C12H4Cl4O2 (space group P-1, no. 2) was studied in r²SCAN+rVV10, where its average volume per atom equals 13 A^3/atom. Within r²SCAN+rVV10, the Pt3Sn (111)/1L-MoTe2 contact is found to have an ideal work of separation (unrelaxed) of 1.122 J/m2, an interface distance d of 2.726 Å, a contact work function of 5.263 eV and a change in vacuum level upon adsorption of the 2D material of -0.945 eV. Within DFT (r2SCAN), Ti4PN2S (space group P-6m2) is found to have a bulk resistivity at room temperature of 24 micro-ohm cm. Within hybrid DFT (HSE06), MnPdCoFe3 (space group P3m1, no. 156) (at 5 GPa) is found to have a magnetization M of 2.5 μB/atom. Within r²SCAN+rVV10 with HSE06 band edges, RuSi (110) (P213) on a Li2AgSb (110) (F-43m) substrate is found to have a VBO (film relative to the substrate) of -0.33 eV and a CBO (film relative to the substrate) of -0.30 eV. Sn4Pd3Ir (space group Pm, no. 6) was studied in DFT (r2SCAN), where its reflectivity at 450 nm equals 52 %, its reflectivity at 550 nm equals 56 %, its reflectivity at 633 nm equals 56 % and its reflectivity at 650 nm equals 56 %. In experiments on ZnSe (F-43m), the zone-centre LO phonon is 250 cm⁻¹ (300 K, Raman). Within DFT (r2SCAN), ZnSe (space group R3m) is found to have a ν of the strongest IR band of 206 1/cm, an intensity of the strongest IR band of 130 km/mol, a total integrated IR intensity of 338 km/mol and an ωLO,max of 249 1/cm. Ga2RhY6 (space group P-62m, no. 189) was studied in DFT (r2SCAN), where its nearest-neighbour Y–Ga distance equals 2.95 Å and its nearest-neighbour Y–Rh distance equals 2.96 Å. PbSr5Te6 (space group C2/m, no. 12) was studied in r²SCAN+rVV10, where its electron effective mass m* equals 0.38 mₑ. Within DFT (r2SCAN), ZnHg2Cu4 (space group R-3, no. 148) is found to have a bulk elastic modulus of 105 GPa. Zr4AgS8 (space group F-43m, no. 216) was studied in DFT (r2SCAN), where its principal component of the electric field gradient at the silver site equals 0.00 ×10²¹ V/m², its principal component of the electric field gradient at the zirconium site equals 0.57 ×10²¹ V/m², its (Vxx − Vyy)/Vzz at the Zr site equals 0.00, its absolute value of the nuclear quadrupole coupling constant of zirconium equals 2.41 MHz and its frequency of the uppermost Zr NQR line equals 0.722 MHz. Within r²SCAN+U, NaCrSi2O6 (space group C2/c) (at 600 K) is found to have a median mean free path of heat-carrying phonons of 15 nm, a median group speed of heat-conducting phonon modes of 4.0 km/s and a median τ of heat-carrying phonons of 3.1 ps. Cr2CoRh (space group Pmmm) was studied in DFT (r2SCAN), where its Im ε_inter at ħω = 0.5 eV equals 111, its Im ε_inter at ħω = 0.75 eV equals 67, its Im ε_inter at ħω = 1 eV equals 46, its Im ε_inter at ħω = 1.25 eV equals 40, its Im ε_inter at ħω = 1.5 eV equals 29 and its Im ε_inter at ħω = 2 eV equals 23. Within DFT (r2SCAN), ZnBa2Se2F2 (space group P-4m2, no. 115) (temperature: 300 K) is found to have a phonon frequency below which 50% of the heat is carried for a grain size of 100 nm of 64 1/cm and a phonon frequency below which 90% of the heat is carried for a grain size of 100 nm of 197 1/cm. Bi5Pd3Sr2 (space group Cmc21, no. 36) was studied in r²SCAN+rVV10, where its mean Bader atomic volume of strontium equals 19.3 Å³, its mean Bader atomic volume of palladium equals 23.2 Å³ and its mean Bader atomic volume of bismuth equals 30.1 Å³. Within HSE06+D3, γ-GaSe (space group R3m, no. 160) (+2.4% uniaxial deformation along [1-100]) is found to have a strain averaged over the two transverse directions of -0.721 %. La3FeSb (space group Pm-3m) was studied in r²SCAN+rVV10, where its CIE 1976 lightness equals 75, its a* value equals -1, its b* value equals 2 and its C* (CIELAB color) equals 2. When ZnTe (F-43m) is measured, the volume is 28.08 Å³/atom (diffraction). ZnTe (space group P-3m1) was studied in DFT (LDA), where its average volume per atom equals 27 A^3/atom. Within DFT (r2SCAN), CaNi2Ga2 (space group P4/nmm) is found to have a nearest-neighbour Ni–Ga distance of 2.37 Å and a nearest-neighbour Ca–Ni distance of 3.12 Å. Within DFT (r2SCAN), Sc2GeTe (space group P63/mmc) is found to have a bulk elastic modulus of 73 GPa. Within DFT (r2SCAN), the (10-12) surface of Al2Cr3N6 (space group P6322) (remark: may be polar) is found to have a specific surface energy of 2.4 J/m2. Within PET-OMAD-S (machine-learned potential), a germanium substitutional on indium (site 2 of 3) in ordered Mg0.5Zn1.5LaIn2 (space group C222, no. 21) (1-in-12 replacement) is found to have a substitution energy E_sub of 0.0 eV. Within DFT (r2SCAN), CaCe2S2F4 (space group I4/mmm) is found to have an energy above the ground-state hull of 0.0 meV per atom, an atomization energy per atom of 5.82 eV atom⁻¹ and a calculated density of 5.05 g/cm³. Within r²SCAN+rVV10, Ga4La3Na (space group Pmmn, no. 59) is found to have an E_f of -0.6 eV atom⁻¹.